compound	symmetry	system	theory	remark	result	experimental value
BiPdScSe₃	P2₁/m	-	r2SCAN with spin–orbit coupling	-	valence-band spin splitting 0.00 meV; VB spin-splitting coefficient α 0.00 eV Å; energy separation of the spin-split conduction bands 0.00 meV; spin-splitting coefficient α for conduction electrons 0.00 eV Å	-
CrB-type VB	Cmcm	-	r²SCAN	-	average volume per atom 9.0 Å³/atom	volume = 9.16 Å³/atom (295 K, diffraction)
film of largely disordered Hf₃Pt on Al₂O₃	-	-	r2SCAN with HSE06 band edges	a learned potential made the glass; doubtful	hole injection barrier 4.842 eV	-
cubic LiI (100)/B3 BeTe (100) interface	-	-	r2SCAN+rVV10	-	ideal work of separation (W_sep) 0.38 J m-2; minimum interfacial distance 2.39 angstrom; potential step due to the interface dipole -1.67 eV	-
Ni₃PdO₆	R3	T = 300 K	r2SCAN+U	-	phonon frequency below which 50% of the heat is carried for a grain size of 100 nm 117 cm-1; phonon frequency below which 90% of the heat is carried for a grain size of 100 nm 212 cm-1	-
Ce4C2IBr4	C2/m	-	r2SCAN+rVV10	-	EFG tensor eigenvalue Vzz for C -2.19 ×10²¹ V/m²; asymmetry parameter of the electric field gradient at C 0.09; EFG tensor eigenvalue Vzz for I -17.3 ×10²¹ V/m²; asymmetry parameter of the electric field gradient at I 0.91; magnitude of e²qQ/h at the I site 288 MHz; highest nuclear quadrupole resonance frequency of iodine 77.2 MHz	-
C₁₆H₈S₄Se₄	P-1	-	r2SCAN+rVV10	-	energy above the convex hull 318 meV/atom; energy of cohesion 4.92 eV per atom; ρ_calc 2.29 g/cm3	-
Ba5Fe4S11	Pmn21	-	r2SCAN+rVV10 and HSE06	-	wavenumber ν̃ of the most intense IR line 354 cm-1; IR intensity of the most intense mode 845 km/mol; summed IR intensity ΣI_IR 6622 km/mol; highest polar longitudinal optical phonon frequency 416 cm-1	-
MgZrZn	P4/nmm	-	GGA-PBEsol	-	lowest Γ-point phonon frequency excluding acoustic modes (imaginary reported as negative) 69.58 cm-1; e-ph resistivity at room temperature (I ∥ ab) 20.79 uOhm cm; phonon-limited resistivity along the c axis at room temperature 59.60 uOhm cm; EPC constant λ 0.497; electronic mean free path at room temperature 7.296 nm	-
Hf₆MoPt	I4/mmm	-	r²SCAN	-	average Bader volume per Hf atom 19.0 Å3; average Bader volume per Mo atom 21.3 Å3; average Bader volume per Pt atom 25.3 Å3	-
Sc₆Co₅	Immm	-	r²SCAN	-	average Bader volume per Sc atom 11.8 Å3; average Bader volume per Co atom 22.4 Å3	-
La₂Al₂Ge	Cmcm	-	GGA-PBEsol	-	average volume per atom 24.9 Å³/atom	-
HfNbPd	P4/nmm	at the lattice parameters of HfNbAg	r²SCAN	-	e-ph resistivity at room temperature (I ∥ ab) 32.12 uOhm cm; phonon-limited resistivity along the c axis at room temperature 33.77 uOhm cm; EPC constant λ 0.534; electronic mean free path at room temperature 4.329 nm	-
LaAuZn	P6₃/mmc	-	r²SCAN	-	CIE 1976 lightness 83; a* value 1; colour coordinate b* 12; C* value in CIELAB color space 12	-
CdInSbSe	R3m	-	HSE06 with spin–orbit coupling	-	intrinsic S at room temperature -108 μV/K; intrinsic S at 600 K -68 μV/K; intrinsic S at 900 K -60 μV/K	-
Rh₂PdPt₉	P4/mmm	-	r²SCAN	-	saturation magnetisation μ_0M_s 0.41 T; spin polarisation P(EF) -18 %	-
Ni3Ti3Te2O16	Cm	-	r2SCAN+U	-	conduction-band density-of-states effective mass 6.6 m₀; CB effective density of states at room temperature 4.2e+20 cm⁻³; energy offset of the next same-spin conduction band 0.25 eV; E_CBM(opposite spin) − E_CBM 1.64 eV; hole effective mass 3.8 m₀; mh* (DOS) 4.2 m₀	-
Y₂In₂GaN₅	R-3m	-2.25% (10-10) biaxial strain	CHGNet 0.3.0 (machine-learned potential)	-	lowest Γ-point phonon frequency excluding acoustic modes (imaginary reported as negative) -119.9 cm-1	-
KNaPrTaO5	P4/nmm	-	r²SCAN	4f levels left out	energy above the convex hull 0.0 meV/atom; ρ_calc 5.60 g/cm3; E_form (SOC) -2.944 eV per atom	-
KAgTeBr6	P312	-	r2SCAN+rVV10	-	occupation n_3p per K atom 6.0; band center ε_3p − E_VBM of occupied K states -12.71 eV; occupation n_4d per Ag atom 9.9; band center ε_4d − E_VBM of occupied Ag states -1.87 eV; occupation n_5s per Te atom 2.0; band center ε_5s − E_VBM of occupied Te states -11.28 eV	-
Ag4CdSi2S7	Cc	-	r²SCAN	-	elastic constant C46 0.4 GPa	-
Cs4Dy3BiS8	R-3m	gap: own, wavelength: 203, period: 106, width: 32, height: 158	r2SCAN with the gap of VASP's r2SCAN, with independent particles	-	n (film, λ = 203 nm) 2.18; extinction coefficient k of the film at 203 nm 1.18	-
CaSn₇	Fm-3m	-	r²SCAN	-	reflectivity (450 nm) 85 %; reflectivity (550 nm) 85 %; reflectivity (633 nm) 85 %; reflectivity (650 nm) 85 %	-
RuMo₂Te₄	P-1	-	HSE	-	theoretical electronic band gap 0.40 eV	-
TlLuTe₂	R-3m	interstitial Lu (Luᵢ)	r2SCAN+rVV10 with HSE06 band edges	further charges may be stable	unpaired electron count at charge +2 1; unpaired electron count at charge +1 0.00	-
Sr₆HoSc(BO₃)₆	R-3	T = 300 K	r²SCAN	-	ω at 50% κph accumulation 51 cm-1; ω at 90% κph accumulation 175 cm-1	-
hexagonal VB₂(10-11)	-	3.9 Å thick layer	r²SCAN	-	mean density of states in a window of roughly ±0.2 eV centred on EF 0.325 states/eV per atom	-
K₃BN₂	R-3c	-	r²SCAN	-	average volume per atom 19.1 Å³/atom	-
Ba₂CaThH₂O₄	P2₁/c	-	r²SCAN	-	ΔHf -2.60 eV per atom	-
BaRuV₂O₈	C2/m	-	r²SCAN	-	average Bader volume per Ba atom 25.5 Å3; average Bader volume per Ru atom 10.3 Å3; average Bader volume per V atom 7.8 Å3; average Bader volume per O atom 16.1 Å3	-
Mo(Se₁₋ₓTeₓ)₂ (x = 0.3635)	R3m	chemically disordered alloy	r2SCAN+rVV10	-	ΔHf -0.58 eV per atom	-
Ta₃CS₃	P2₁/m	-	r²SCAN	-	reflectivity (450 nm) 47 %; reflectivity (550 nm) 50 %; reflectivity (633 nm) 48 %; reflectivity (650 nm) 48 %	-